Simulation summary

crystal, space group, case, functional, optical absorption threshold at 10 per micron [eV], reflectivity R(λ = 589 nm) [%], refractive index at a wavelength of 589 nm, k (589 nm), refractive index at a wavelength of 193 nm, k (193 nm), experiment
chalcopyrite MgSiP2, -, uniaxial strain ∥ [100]: -0.5%, PBEsol, 2.650, 32.73, 3.674, 0.048, 1.476, 2.604, -
4H-ZnS, -, "+1% (11-20) biaxial strain, out-of-plane dimension fixed", evGW@r2SCAN, 5.066, 15.11, 2.272, 0.000, 3.143, 0.939, unstrained ZnS (F-43m): refractive index 2.34 (at 671 nm)
monoclinic Sr4GeSeI2, "P2/m, monoclinic", -, r²SCAN, 1.580, 24.19, 2.677, 0.778, 2.134, 1.236, -
beta-MoSi2, -, "-1.5% uniaxial deformation along [11-20], cell otherwise fixed", Hartree-Fock, 6.439, 28.81, 3.318, 0.000, 4.813, 0.141, "unstrained MoSi2 (C11b, I4/mmm): refractive index 2.991 (single crystal, at 400 nm, along c, ellipsometry)"
trigonal HgZn5S5Se, "P3m1, trigonal", "-2.4% uniaxial deformation along [0001], cell otherwise fixed", HSE06, 4.169, 17.58, 2.444, 0.003, 2.844, 1.276, -
tetragonal AgAl3In2Se8, "P-4, tetragonal", -, HSE12, 3.724, 18.93, 2.541, 0.000, 2.576, 1.607, -
rhombohedral BaSrTl2I6, "R3, rhombohedral", -, SCAN, 4.064, 12.56, 2.098, 0.000, 1.483, 1.349, -
trigonal SrZrTeO6, "P312, trigonal", pressure: 9 GPa, HSE06, 6.090, 8.505, 1.823, 0.000, 2.266, 0.342, -